{"formula": "orthorhombic Gd2LiCsS4", "sg": "Cmcm", "xc": "r²SCAN+rVV10", "m*_DOS (electrons) [m₀]": 0.83, "effective DOS Nc (T = 300 K) [per cm³]": 1.9e+19, "energy of the next same-spin conduction band above the lowest conduction band [eV]": 0.00, "hole effective mass mh* [m₀]": 1.7, "hole density-of-states effective mass [m₀]": 3.1, "VB effective density of states at 300 K [per cm³]": 1.4e+20}
{"formula": "PtTeSe on WSSe", "xc": "r²SCAN+rVV10 with HSE06 band edges", "remark": "this method failed a lab check: barrier for holes", "valence band offset of the bottom layer with respect to the top layer [eV]": 0.348}
{"formula": "ZnMnFe4O8", "sg": "F-43m", "xc": "r²SCAN+U", "maximum longitudinal piezoelectric coefficient d33 [pC/N]": 0.9, "e33,max [C/m²]": 0.15, "largest thin-film transverse piezoelectric coefficient e31,f [C/m²]": 0.14, "hydrostatic piezoelectric strain constant [pC/N]": 0.0, "maximum shear-mode piezoelectric charge coefficient [pC/N]": 1.5}
{"formula": "Ga2B2P3Sb", "sg": "R3m", "xc": "PET-OMAD-S (machine-learned potential)", "formation enthalpy [eV/atom]": -0.10}
{"formula": "tetragonal RuTiBaP2", "sg": "I-4m2", "xc": "r²SCAN", "volume [Å³ per atom]": 20.6}
{"formula": "non-crystalline Fe0.58Nb0.16Si0.16B0.1", "xc": "r²SCAN", "remark": "a learned potential made the glass", "harmonic specific heat at 500 K [J/(g K)]": 0.449, "harmonic specific heat at 600 K [J/(g K)]": 0.456}
{"formula": "tetragonal SnTiCo2", "sg": "P4/mmm", "xc": "r²SCAN", "maximum local moment m_max [Bohr magnetons]": 1.41, "μ_0M_s [T]": 0.00, "magnitude of the spin polarization at the Fermi level [%]": 0.00, "E(lowest non-FM order) − E(FM) [meV per magnetic atom]": -21, "observed": "SnTiCo2 (Fm-3m): ordered moment 1.03 μB (for Co, Moment per Co), saturation moment per atom 0.49 μB"}
{"formula": "tetragonal Li2MgSiTe4", "sg": "I-42m", "case": "+1% uniaxial strain along [100]", "xc": "DFT-LDA", "volume [Å³ per atom]": 28.7}